Lutetium
Electron affinity: 23 kJ/mol

Sulfur
Electron affinity: 200 kJ/mol